In experiments on SiO2 (amorphous) at ambient pressure, the linear thermal expansion coefficient is 0.5 10⁻⁶/K (300 K). In experiments on SiO2 (quartz, P3121) at ambient pressure, the Grüneisen parameter is 0.68. According to r2SCAN, silica (space group C222_1, no. 20) (under 6 GPa pressure) (remark: doubtful: two programs disagree under PBEsol) has an isotropically averaged linear thermal expansion coefficient (TEC) at 300 K of 8.060 10⁻⁶/K and an average Grüneisen parameter at 300 K of 0.633.

At the r2SCAN level, Pd3Al2 (space group I4/mmm) shows an unscreened free-carrier plasma energy ħω_p of 7.08 eV, a minimum principal-axis bare plasma energy ħω_p,min of 5.67 eV, a position of the lowest plasmon resonance of 17.50 eV, a plasmonic figure of merit −ε′/ε″ at 633 nm of 1.4, a solar energy absorption of an opaque layer of 28 % and a fraction of daylight transmitted by a 10-nm-thick film of 50 %.

At the r2SCAN+rVV10 level, K2GaI5 (space group I4mm) shows a mean net atomic charge of K from Bader analysis of 0.87 e, a mean net atomic charge of Ga from Bader analysis of 1.05 e and a mean net atomic charge of I from Bader analysis of -0.56 e.

As measured, unstrained ScPO4 (I41/amd) has a band gap of 7.2 eV. At the TASK level, ScPO4 (space group P6222) (on the lattice of AlPO4) shows a theoretical band gap of 7.70 eV.

According to r2SCAN, Sc2MgAl5 (space group Amm2, no. 38) has an optical dielectric constant (real part, 633 nm) of -0.39 and a dielectric loss factor ε″ at 633 nm wavelength of 29.

According to r2SCAN, Y4Zr3O12 (space group P1, no. 1) has a highest electromechanical coupling k² in the thickness-shear mode of 1.7 %, a highest e31,f under substrate clamping of 0.73 C/m² and a highest figure of merit for piezoelectric energy harvesting of 2.6 GPa.

According to EAM (force field), Ti5MoCo4 (space group P4/mmm) has an atomic volume of 14.7 Å^3/atom.

At the HSE06 level, Mn3Ir13 (space group Amm2, no. 38) (remark: not the ground state; doubtful) shows an atomic volume of 14.1 Å^3/atom.

In the lab, MnSO4 (Cmcm) shows a volume of 12.09 Å³/atom (diffraction). At the r2SCAN+U level, MnSO4 (space group C2/c) shows an atomic volume of 13.3 Å^3/atom.

According to r2SCAN+rVV10 with HSE06 band edges, As on P's site in monoclinic GeP (space group C2/m) (site 4i at 0.04 0 0.33, in the growth that favours it most) has a defect formation energy at mid-gap of -0.01 eV.

According to r2SCAN+U shifted to the HSE06 gap, SrCeO2Br (space group Cmc2_1, no. 36) has a real part of the refractive index for E ∥ a at 589 nm of 1.92, a refractive index nb at 589 nm of 1.88 and a refractive index along the c axis at 589 nm of 1.97.

At the r2SCAN level, Pb_Ge or Pb_Si at the Si0.5Ge0.5/Ge(001) heterointerface (0.78×10¹⁴ atoms/cm²) (remark: the alloy is an ordered stand-in) shows a ΔE_seg (bulk Ge → interface) of -0.02 eV, a ΔE_seg (Si0.5Ge0.5 bulk → interface) of -0.03 eV and a band line-up shift (Si0.5Ge0.5 minus Ge) of 0.00 eV.